DFT results

## TiMgSeCl3 in P-3m1, trigonal
r2SCAN+U+rVV10 results
remark: the magnetic order is undecided
total magnetic moment per atom: 0.00 μB/atom

## TiLiF4 in I41md, tetragonal
r²SCAN results
crystal density: 3.23 g/cc
decomposition energy ΔE_d (compound minus competing phases): 14 meV per atom
crystal binding energy relative to isolated atoms: 5.11 eV per atom

## K2NiF4-type Ca2GeO4
r²SCAN results
ε(0): 20.8

## Hg3SiF6 in C2/m
r2SCAN with independent particles and HSE06's gap results
difference in optical absorption threshold between polarizations: 0.46 eV

## TlF3 in R-3c, rhombohedral
r²SCAN results
crystal density: 6.91 g/cc
experiment: TlF3 (Pnma): density 8.65 g/cm³ (298 K)

## AlNiTi in P4122, tetragonal
r²SCAN results
shear modulus: 90.9 GPa
elastic modulus: 227 GPa

## cubic double perovskite InAgCs2Br6
r2SCAN+rVV10 results
crystal density: 4.88 g/cc
decomposition energy ΔE_d (compound minus competing phases): -9 meV per atom
crystal binding energy relative to isolated atoms: 3.00 eV per atom

## scheelite-type NaO4Re
r²SCAN results
remark: doubtful: it includes the strain energy of another functional's geometry
ΔH_f: -1.92 eV per atom
experiment: formation enthalpy -1057.1 kJ/mol, or -1.826 eV/atom (298 K)

## RbSnF3 in R3c
r²SCAN results
remark: without LO-TO splitting
highest Γ-point phonon frequency: 474 cm^-1

## FeCo2O4 in Imma, orthorhombic
r2SCAN+U results
computed direct gap E_g^dir: 1.49 eV

## TaTl3S4 in I-43m, cubic
r2SCAN+rVV10 results
ΔH_f: -0.79 eV per atom

## GdCmO3 in P-3m1
HSE results
computed electronic band gap: 4.69 eV

## ordered Sn1.5Si1.5N4 in Pm, monoclinic, neutral silicon-on-tin antisite (site 2 of 3), 28-atom cell, from the pure elements
r²SCAN results
remark: doubtful
formation energy E_f: -4.06 eV

## ScAlB4 in P6/mmm
r2SCAN, from the optical spectrum results
intraband plasma energy ħω_p: 5.90 eV

## As2S3 in P-1, triclinic, nanosheet, 2 layers
r2SCAN+D3(BJ) results
remark: doubtful: it includes the strain energy of another functional's geometry
cleavage energy: 0.30 J m⁻²

## Ru6ZrMgB in F-43m, cubic
r²SCAN results
ΔH_f: -0.10 eV per atom

## Cs2Ag2F9 in C2/m
r²SCAN results
ΔH_f: -1.75 eV per atom

## thortveitite (Sc2Si2O7) in C2/m, monoclinic
DFT-LDA results
volume per atom: 11.2 Å³/atom
experiment: volume 11.47 Å³/atom (diffraction)

## CrB-type NiB, +1% biaxial strain in the (001) plane
PET-MAD-S 1.6 (machine-learned potential) results
E_strain: 2.208 meV per atom
mean biaxial stress (tension positive): 4.384 GPa

## NaCl-type YSe
DFT-LDA results
volume per atom: 22.5 Å³/atom
experiment: volume 23.19 Å³/atom (diffraction)

## FeRh2O6 in P42/mnm
r2SCAN+U results
volume per atom: 10.4 Å³/atom

## In4NPAs2 in Cm, monoclinic
DFT-LDA results
lowest optical-branch frequency at the BZ center (negative for an imaginary mode): 31.18 cm^-1

## V2NdBaO6 in P4/mmm, tetragonal
GGA-PBE results
bulk elastic modulus: 176 GPa

## GaCuTi2 in P4/mmm, tetragonal
vdW-DF results
electronic density of states near the Fermi level (within about 0.2 eV): 0.970 states/eV per atom

## PbIn3 in R-3m, rhombohedral
r²SCAN results
ΔH_f: 0.01 eV per atom

## ordered In0.75Ga0.25P in Amm2, orthorhombic
MACE-MPA-0 (machine-learned potential) results
volume per atom: 25.3 Å³/atom

## NbB in Cmcm, orthorhombic, on the lattice of WB
r²SCAN results
computed electronic band gap: 0.00 eV
experiment: unstrained NbB (Cmcm): band gap 0 eV (a metal, no gap)

## Co3Na2Sb2O7 in P3, trigonal
r2SCAN+U results
computed direct gap E_g^dir: 2.62 eV

## eulytite-type Bi4Ge3O12
r2SCAN, static, by perturbation theory results
powder-averaged static SHG coefficient: 1.58 pm/V
maximum static SHG coefficient for parallel polarizations: 2.16 pm/V

## IrSeBr in R-3, rhombohedral
r2SCAN+rVV10 results
crystal density: 8.92 g/cc
decomposition energy ΔE_d (compound minus competing phases): 45 meV per atom
crystal binding energy relative to isolated atoms: 4.26 eV per atom

## CuSeS in Pmn21
GGA-PBE results
mean shortest distance from Se to any other atom: 2.213 angstrom

## AgYSe2 in R3m, rhombohedral
r²SCAN results
volume per atom: 26.7 Å³/atom